Simulation summary

With DFT (r2SCAN), we obtain for orthorhombic VMoB₂ [No. 38] a volume per atom of 9.7 Å³ per atom.

With r2SCAN+rVV10, we obtain for orthorhombic Ag₂SnTeSe₂ [No. 36] a volume per atom of 29.2 Å³ per atom.

Experimentally, unstrained NaGaO2 (Pna21) has a volume of 13.12 Å³/atom (diffraction). Calculations on rhombohedral sodium metagallate [No. 166] (+3% biaxial strain in the (0001) plane) with PET-OMat-S (machine-learned potential) yield a volume per atom of 11.2 Å³ per atom.

In the lab, WO(PO4) (Pna21) shows a volume of 13.67 Å³/atom (diffraction). With r2SCAN+U, we obtain for WO(PO4) [C2/c] a volume per atom of 12.3 Å³ per atom.

Calculations on SrTlGaP2 [C2/m] with DFT-PBEsol (remark: doubtful: it relaxed to a cell whose proportions differ from the given one's by over 8%) yield a volume per atom of 24.4 Å³ per atom.

Calculations on tetragonal HfZr₂Cu [No. 123] (+0.8% biaxial strain in the (001) plane) with r2SCAN+SOC yield a volume per atom of 20.1 Å³ per atom.

Calculations on hexagonal Na₃Sr₃Sb₂As [No. 189] with r2SCAN+rVV10 yield a volume per atom of 30.0 Å³ per atom.

With revTPSS, we obtain for orthorhombic CdHg₃Se₃Te [No. 38] a volume per atom of 31.2 Å³ per atom.